Computed values

According to PBEsol+DMFT, Ti2SnO (P63/mmc) has an electronic heat capacity coefficient of 8.568 mJ/(mol K²).
According to r²SCAN, Gd₇Pt₃ (P6₃mc) has a formation energy relative to the convex hull of 0.0 meV per atom, an atomization energy per atom of 5.37 eV atom⁻¹, a N(E_F) of 0.61 per eV per atom, a bare electronic specific heat coefficient γ of 14.4 mJ/(mol K²), a density of 10.16 g/cm3 and a SOC-corrected formation energy of -0.842 eV atom⁻¹.
At the r²SCAN level, Yb₃GeO (Pnma) shows a formation energy relative to the convex hull of 0.0 meV per atom, an atomization energy per atom of 4.28 eV atom⁻¹, a N(E_F) of 0.29 per eV per atom, a bare electronic specific heat coefficient γ of 3.45 mJ/(mol K²), a density of 9.94 g/cm3 and a SOC-corrected formation energy of -1.704 eV atom⁻¹.
At the PBEsol+DMFT level, V₃Pd₆Cu₂Ag (Cmmm) shows an electronic heat capacity coefficient of 35.99 mJ/(mol K²).
According to r²SCAN, PtAg₄Au₃ (C2/m) has a formation energy relative to the convex hull of 29 meV per atom, an atomization energy per atom of 3.48 eV atom⁻¹, a N(E_F) of 0.31 per eV per atom, a bare electronic specific heat coefficient γ of 5.84 mJ/(mol K²), a density of 14.84 g/cm3 and a SOC-corrected formation energy of -0.046 eV atom⁻¹.
According to r²SCAN, Mo₂Mn₄Ga₃C₃ (C2/c) has a formation energy relative to the convex hull of 45 meV per atom, an atomization energy per atom of 4.77 eV atom⁻¹, a N(E_F) of 0.37 per eV per atom, a bare electronic specific heat coefficient γ of 10.4 mJ/(mol K²) and a density of 7.38 g/cm3.
According to PBEsol+DMFT, MoPt₅ (P2/m) has an electronic heat capacity coefficient of 17.082 mJ/(mol K²).
At the r²SCAN level, orthorhombic barium indate (Ba2In2O5) shows a V(300 K) of 17.24 A^3/atom, a density at 300 K of 6.25 g/cm3, a bulk modulus without zero-point or thermal effects of 103 GPa, a bulk modulus of elasticity at 0 K of 100 GPa, a bulk modulus of elasticity at 300 K of 98 GPa and a heat capacity at constant pressure (T = 300 K) of 195.3 J/(mol K). In the lab, it shows a volume of 16.97 Å³/atom (diffraction).
According to r²SCAN, Ca₂YCu (P4mm) has a formation energy relative to the convex hull of 87 meV per atom, an atomization energy per atom of 3.08 eV atom⁻¹, a N(E_F) of 0.66 per eV per atom, a bare electronic specific heat coefficient γ of 6.16 mJ/(mol K²) and a density of 3.17 g/cm3.
According to r²SCAN, GdAuAl4Ge2 (R-3m) has a formation energy relative to the convex hull of 0.0 meV per atom, an atomization energy per atom of 4.20 eV atom⁻¹, a N(E_F) of 0.19 per eV per atom, a bare electronic specific heat coefficient γ of 3.60 mJ/(mol K²), a density of 6.33 g/cm3 and a SOC-corrected formation energy of -0.524 eV atom⁻¹.
At the r2SCAN+rVV10 level, Si₀.₅Ca₀.₂₇B₀.₁₄Y₀.₀₉O₀.₈₂₄N₀.₅₂₇ glass (remark: a learned potential made the glass) shows a vibrational entropy at 300 K of 1.82 k_B per atom and an energy of zero-point motion of 95.4 meV per atom.
According to r2SCAN+rVV10, HfTeSe (C2/m) has a constant-volume heat capacity at 50 K of 31.8 J/(mol K), a constant-volume heat capacity at 100 K of 56.7 J/(mol K), a constant-volume heat capacity at 200 K of 69.6 J/(mol K), a constant-volume heat capacity at 298 K of 72.3 J/(mol K), a constant-volume heat capacity at 600 K of 74.1 J/(mol K) and a constant-volume heat capacity at 1000 K of 74.7 J/(mol K).